First-principles data

Formula  Space group  System  Method  Remark  Result  experiment
CuPuSnS3  P21/m  -  r2SCAN shifted to the HSE06 gap  -  refractive index at long wavelengths 2.85; electronic permittivity 8.10; refractive index at 589 nm 3.31; birefringence at long wavelengths 0.082; birefringence at 589 nm 0.464; onset of direct absorption at 1 per μm 1.79 eV  -
ThSiSe  I4/mmm  conduction electrons  r2SCAN + spin-orbit coupling  The undoped crystal's own electrons and holes change the coefficient by 10 μV/K or more up to 10²⁰ per cm³ at 300 K, up to 10²¹ at 600 K and up to 10²¹ at 900 K, and the second set's often at heavier doping and lower temperature too. Those values, of which some even have their sign reversed, hang on the overlap, and on giving electrons and holes the same relaxation time. r2SCAN can close a real gap. HSE06 gives these bands no gap  Seebeck coefficient at 300 K (doping 1e+20 per cm³) 25 μV/K; Seebeck coefficient at 300 K (doping 1e+21 per cm³) -58 μV/K  -
ZrCo4B4  P42/n  -  r2SCAN  -  formation energy -0.45 eV/atom  -
Pt4Cu  I4/m  -  EAM (force field)  -  bulk modulus 273 GPa  -
HfSnS3  Pnma  electrons  r2SCAN + spin-orbit coupling  -  Seebeck coefficient at 300 K (doping 1e+18 per cm³) -581 μV/K; Seebeck coefficient at 300 K (doping 1e+19 per cm³) -384 μV/K; Seebeck coefficient at 300 K (doping 1e+20 per cm³) -194 μV/K; Seebeck coefficient at 300 K (doping 1e+21 per cm³) -33 μV/K  -
CaMg2CdO4  Cmmm  -  WC  doubtful: it includes the strain energy of another functional's geometry  energy of mixing from Mg3CdO4 and Ca3CdO4 in the Cmmm structure 91.53 meV/atom  -
LiZnSb  F-43m  -  HSE06  -  calculated least direct gap 1.57 eV; calculated band gap with spin-orbit coupling 1.16 eV; calculated least direct gap with spin-orbit coupling 1.33 eV  -
YScHf  I4mm  -  SevenNet-l3i5 (machine-learned potential)  -  lowest optical phonon at the zone centre (negative if imaginary) 75.19 cm⁻¹  -
CuNi2In  I-4m2  -  SevenNet-l3i5 (machine-learned potential)  without LO-TO splitting  highest zone-center phonon frequency 223 cm-1  -
Ag2SiO3  P212121  -  GW (G0W0@r2SCAN)  -  calculated least direct gap 2.34 eV; quasiparticle weight at valence top 0.75; quasiparticle weight at conduction bottom 0.80; calculated band gap with spin-orbit coupling 2.33 eV; calculated least direct gap with spin-orbit coupling 2.33 eV  -
ordered SrSe0.75S0.25  R-3m  S_{Se}, Wyckoff 6c, x = 0, y = 0, z = 0.25, in the chemical potential limit that most favors the defect  r2SCAN+rVV10 with HSE06 band edges  -  formation energy with Fermi level in mid gap 0.06 eV  -
C10H20I8S4  P-1  -  r2SCAN+rVV10  -  hole mass (at 9° from [10−1]) 1.0 m_e; hole mass (at 25° from the normal to the ac plane) 3.8 m_e; hole mass (at 16° from [111]) 33 m_e  -
LaLuSe3  Cmcm  (011) surface  r2SCAN+rVV10  -  surface energy 0.72 J/m2  -
Ba4AsP11  P1  -  PBEsol  -  volume 24.5 Å³/atom  -
LaGdCuO4  Pbcm  -  r2SCAN+U  -  lowest optical vibration at Γ -54 cm⁻¹  -
Ti4Nb4Ir  I4/mmm  -  r2SCAN  -  calculated band gap with spin-orbit coupling 0.00 eV  -
Al4NP2As  R3m  pressure: 6 GPa  HSE06  -  volume 17.3 Å³/atom  -
InAl2Sb3  Cc  holes in the valence band  HSE06 + spin-orbit coupling  -  highest power factor over relaxation time (with a coefficient of at least 100 microvolt per K, 600 K) 14 ×10¹⁰ W/(m K² s)  -
AsTeCl  P3m1  -  r2SCAN+rVV10  -  isochoric specific heat at 298 K 0.304 J/(g K)  -
La3AgSiS7  P63  S_{Si}  r2SCAN with HSE06 band edges  -  transition level above valence band (+2/+1) 0.67 eV; transition level below conduction band (+2/+1) 2.13 eV; transition level above valence band (+1/0) 1.01 eV; transition level below conduction band (+1/0) 1.79 eV; transition level above valence band (0/-1) 1.67 eV; transition level below conduction band (0/-1) 1.13 eV  -
BCT-ZnO  -  -  r2SCAN  -  volume 12.3 Å³/atom  ZnO (P63mc): volume = 11.80 Å³/atom (diffraction)
TaNi2Al  Fm-3m  -  BEEF-vdW  -  lowest optical phonon at the zone centre (negative if imaginary) 135.9 cm⁻¹  -
Zn3P2O8  P-1  ε_[010] = -1.5%, uniaxial  GW (G0W0@r2SCAN)  -  calculated band gap 6.13 eV  -
Rb2HfTaON3  Pbca  -  r2SCAN  -  volume 19.9 Å³/atom  -